Task: estimate the r2SCAN+rVV10 shifted to the HSE06 gap result for orthorhombic BaGeSe₃ in Cmce.
Answer: calculated absorption threshold measured from the band-gap energy 0.21 eV, direct absorption onset at α = 10 μm⁻¹ 2.21 eV and ideal solar cell efficiency for a 0.5 μm thick absorber with direct absorption only 21.9 %

Q: What does r2SCAN meta-GGA give for cubic ZrNiRuAl in F-43m?
A: The volume per atom is 14.8 Å3/atom.

Task: estimate the N12 result for monoclinic Ag₂HgSiSe₃Te in Cm.
Answer: volume per atom 26.9 Å3/atom

Task: estimate the HSE06 hybrid DFT result for Al on Mg's site next to N on O's site in MgO in Fm-3m.
Answer: (2+/+) double donor level above the valence band 0.54 eV, (2+/+) double donor level below the conduction band 6.00 eV, (+/0) donor level above the valence band 1.77 eV and (+/0) donor level below the conduction band 4.77 eV

Q: What does DFT (PBEsol) give for L12 TiRh₃ (ε_[111] = -3%, uniaxial)?
A: The wavenumber of the lowest-lying optical phonon at the Brillouin zone centre (negative if imaginary) is 166.2 1/cm.

Task: estimate the r2SCAN meta-GGA result for trigonal AlSnO₃ in P-31m.
Answer: Al 3p PDOS per atom integrated over occupied states 0.6, Al 3p-band center vs. VBM (occupied states) -3.72 eV, Sn 5s PDOS per atom integrated over occupied states 0.9, Sn 5s-band center vs. VBM (occupied states) -6.38 eV, Sn 5p PDOS per atom integrated over occupied states 1.3 and Sn 5p-band center vs. VBM (occupied states) -3.38 eV

Q: What does DFT (PBEsol) give for Cr5B3 in I4/mcm (at 6 GPa)?
A: The volume per atom is 8.8 Å3/atom.
As measured, Cr5B3 (I4/mcm) at ambient pressure has a volume of 9.18 Å³/atom (diffraction).

Q: What does r2SCAN + SOC give for monoclinic InSbS₄ in P2/m (remark: The undoped crystal's own electrons and holes change the coefficient by 10 μV/K or more up to 10¹⁸ per cm³ at 600 K and up to 10¹⁹ at 900 K, and the second set's often at heavier doping and lower temperature too. Those values, of which some even have their sign reversed, hang on the gap, and on giving electrons and holes the same relaxation time. r2SCAN usually makes a gap too narrow. HSE06 gives these bands a gap of 1.13 eV)?
A: The intrinsic conductivity per unit relaxation time (σ/τ) along the best-conducting principal axis at room temperature is 4.8e-05 ×10¹⁸ per Ω m s, the intrinsic conductivity per unit relaxation time (σ/τ) along the best-conducting principal axis at T = 600 K is 0.036 ×10¹⁸ per Ω m s, the intrinsic conductivity per unit relaxation time (σ/τ) along the best-conducting principal axis at T = 900 K is 0.40 ×10¹⁸ per Ω m s, the undoped conductivity-to-relaxation-time ratio in the second most conductive principal direction at room temperature is 3.2e-05 ×10¹⁸ per Ω m s, the undoped conductivity-to-relaxation-time ratio in the second most conductive principal direction at 600 K is 0.028 ×10¹⁸ per Ω m s and the undoped conductivity-to-relaxation-time ratio in the second most conductive principal direction at 900 K is 0.37 ×10¹⁸ per Ω m s.

Q: What does r2SCAN meta-GGA give for trigonal Sr₂ClF₃ in P-3m1?
A: The distance to the convex hull is 63 meV per atom, the cohesive energy is 5.12 eV per atom and the calculated density is 4.24 g/cm3.

Q: What does r2SCAN meta-GGA give for the (112) surface of orthorhombic MgCrO₄ in Cmcm (top layer O, then O, O and CrO)?
A: The E_surf is 0.60 J/m².

Q: What does r2SCAN shifted to the HSE06 gap give for monoclinic KPbB₅O₉ in P2₁/c?
A: The direct absorption onset at α = 1 μm⁻¹ is 6.02 eV, the calculated absorption threshold measured from the band-gap energy is 0.06 eV, the direct absorption onset at α = 10 μm⁻¹ is 6.29 eV, the direct absorption coefficient at 589 nm is 0.00 per μm and the ideal solar cell efficiency for a 0.5 μm thick absorber with direct absorption only is 0.0 %.

Q: What does r2SCAN meta-GGA give for orthorhombic Sr₂Cu₂O₅ in Pbam (ε_[001] = -3%, uniaxial)?
A: The maximum first-shell bond length around oxygen is 2.116 Å and the mean lateral strain ε_lat is 1.127 %.